Simulation summary

| Compound | Symmetry | System | Functional | Result | measured |
|---|---|---|---|---|---|
| zinc blende gallium(III) phosphide | - | at 1.5 GPa | MS2 | effective mass of electrons 0.33 m0 | GaP (zincblende, F-43m) at ambient pressure: electron mass = 0.35 m_e (X minimum) |
| Rb₂PdC₂ | P-3m1 | - | GLLB-SC | calculated lowest direct band-gap energy E_dir 3.435 eV | smallest direct gap = 2.77 eV (powder, diffuse reflectance) |
| Co₂(AsO₄)(OH) (cobalt hydroxyarsenate) | Pnnm | - | r2SCAN+U | magnetic moment per atom 0.0 μB per atom | - |
| Zr2TaC2N | P-3m1 | - | PET-OMAD-S (machine-learned potential) | K0 252 GPa | - |
| R-Nb2O5 | C2/m | - | an independent-particle absorption spectrum (r2SCAN, shifted to HSE06's gap) | optical anisotropy Δn (589 nm) 0.202; n at 589 nm 2.18; calculated offset of the absorption edge above Eg 0.89 eV | Nb2O5 (B, C2/c): refractive index = 2.64 (at 632.8 nm) |
| CsSbO₃ | R-3 | (0001) surface, atoms: as cut | DD-RSH-CAM, with the vacuum from r2SCAN+rVV10 | surface ionisation energy (DD-RSH-CAM) 6.03 eV; surface EA (DD-RSH-CAM) -0.03 eV | - |
| Sc₈Ru₃Rh₃Si₂ | Pm-3m | - | DFT-r2SCAN | ρ 6.39 g/cm3; ΔE vs. competing phases 89 meV per atom; E_coh per atom 5.59 eV per atom; DOS at the Fermi level 0.37 per eV per atom | - |
| T2-MgAl₂C₂ | - | (11-20) in-plane biaxial strain of -0.8% | PBEsol on HSE06 bands + SOC | directionally averaged electron mobility at 300 K 247.8 cm²/(V s); mean mobility of electrons parallel to the strained plane at T = 300 K 212.9 cm²/(V s); electron mobility μ⊥ (perpendicular to the strained plane, T = 300 K) 317.5 cm²/(V s); direction-averaged hole drift mobility at 300 K 60.18 cm²/(V s); mean μp within the strained plane at T = 300 K 79.62 cm²/(V s); μp normal to the strained plane at 300 K 21.29 cm²/(V s) | - |